DFT results

Task: estimate the DFT (r2SCAN) result for orthorhombic PtSiS in Pca21, No. 29.
Answer: volume 16.3 Å3/atom

Q: What does r2SCAN+rVV10 give for rhombohedral Cs3Pm3NpS8 in R-3m, No. 166?
A: The volume is 31.9 Å3/atom.

Task: estimate the DFT (r2SCAN) result for Y4Ni3Al16 in P4/mmm.
Answer: volume 17.5 Å3/atom

Task: estimate the DFT (r2SCAN) result for tetragonal Ag2Zn5Ga in I4mm, No. 107.
Answer: volume 15.3 Å3/atom

Q: What does DFT (r2SCAN) give for monoclinic Li2ZrGeS4 in P2/m, No. 10?
A: The volume is 18.5 Å3/atom.

Q: What does r2SCAN+U give for CdMnO2 in I-42d?
A: The volume is 14.7 Å3/atom.

Task: estimate the r2SCAN+U result for monoclinic PbFe2V2O8F2 in C2/m, No. 12.
Answer: volume 13.3 Å3/atom
Experimentally, it has a volume of 13.29 Å³/atom (diffraction).

Task: estimate the DFT (r2SCAN) result for rhombohedral Mg3Pd2In2 in R-3m, No. 166.
Answer: volume 19.2 Å3/atom

Task: estimate the DFT (r2SCAN) result for monoclinic Nd5NSe4 in C2/m, No. 12.
Answer: volume 24.7 Å3/atom

Q: What does Stillinger-Weber (force field) give for monoclinic Cd5ZnS2Te4 in Cm, No. 8?
A: The volume is 29.7 Å3/atom.

Task: estimate the r2SCAN+rVV10 result for Sr6RhIr in C2/m.
Answer: volume 40.9 Å3/atom

Q: What does r2SCAN+rVV10 give for tetragonal SrLa2InO in P4/mmm, No. 123?
A: The volume is 26.4 Å3/atom.

Task: estimate the DFT (r2SCAN) result for tetragonal Mg5ZnGa in P4/mmm, No. 123.
Answer: volume 21.0 Å3/atom

Task: estimate the DFT (r2SCAN) result for tetragonal LaCuZnSi2 in I-4m2, No. 119.
Answer: volume 17.7 Å3/atom

Task: estimate the DFT (r2SCAN) result for rhombohedral La2NS in R-3m, No. 166.
Answer: volume 21.9 Å3/atom

Task: estimate the r2SCAN+rVV10 result for Zn(NO3)2·2H2O in P21/c.
Answer: volume 9.2 Å3/atom
When it is measured, the volume is 9.81 Å³/atom (diffraction).